Simulation summary

formula, space group, functional, result, expt.
CsMn2P2, I4/mmm, DFT (r2SCAN), largest magnetic moment from the spin density integrated over an atomic sphere 3.50 μ_B, "ordered moment 2.94 μB (for Mn, 3.5 K, neutron powder diffraction)"
MoFe2ZnN, P4/mmm, DFT (r2SCAN), largest magnetic moment from the spin density integrated over an atomic sphere 2.34 μ_B; energy difference E_non-AM − EAM between the most stable non-altermagnetic and altermagnetic orders -52 meV per magnetic atom, -